crystal; symmetry; system; theory; remark; ΔH_f [eV per atom]; measured
Pd3IrB2; Pm; -; r2SCAN; -; -0.24; -
TiFeBiSrO6; R3; -; r2SCAN+U; -; -2.48; -
Be3MgPo4; P-43m; -; PBEsol; -; -0.09; -
argyrodite-type Ag7AsS6; -; -; PBE0; -; -0.17; formation enthalpy -0.1495 eV/atom (powder, 298 K, EMF with solid electrolyte)
CaLiSi2; Pnma; -; r2SCAN; -; -0.45; -
AuNiHf; I4mm; -; r2SCAN; -; -0.55; -
ZnKRb2Br5; I4/mcm; -; r2SCAN+rVV10; -; -1.69; -
SnInAu2Li4; P4/mmm; -; r2SCAN; -; -0.44; -
Rb5SbO5; C2; -; r2SCAN; -; -1.50; -
PtSiSb2; P4/mmm; -; r2SCAN+rVV10; -; -0.16; -
CuLaO3; Pnma; -; r2SCAN+U; -; -2.27; -
FeMnNi2; Pmmm; -; r2SCAN; doubtful: it includes the strain energy of another functional's geometry; -0.05; -
Ti4Fe3CaO12; R3; -; HSE06; -; -2.71; -
Ir3Co4Pt; P4mm; -; r2SCAN; -; 0.06; -
NiPtPdTa; P4/nmm; (1,1) superlattice; r2SCAN+rVV10; -; -0.54; -
Ca4GdCdTh3Br23; Pm; -; r2SCAN+rVV10; -; -1.97; -
Hf4AlC2As; P-6m2; -; MACE-MPA-0 (machine-learned potential); -; -0.86; -
MgTl2Te2; Ibam; -; r2SCAN+rVV10; -; -0.57; -
CuInSe2 (copper indium diselenide); P3m1; -; PET-OMAD-S (machine-learned potential); -; -0.35; CuInSe2 (I-42d): formation enthalpy -200 kJ/mol
Cs2UO2Cl4; C2/m; -; r2SCAN+rVV10; -; -2.59; -
ZrAl2O5; Pmmn; -; r2SCAN; -; -3.36; -
Eu2H3I; P-3m1; -; r2SCAN; -; -1.06; -
Nb2K4Si8O23; P-1; -; r2SCAN; -; -2.91; -
GePO4F; Pnma; -; r2SCAN; -; -2.22; -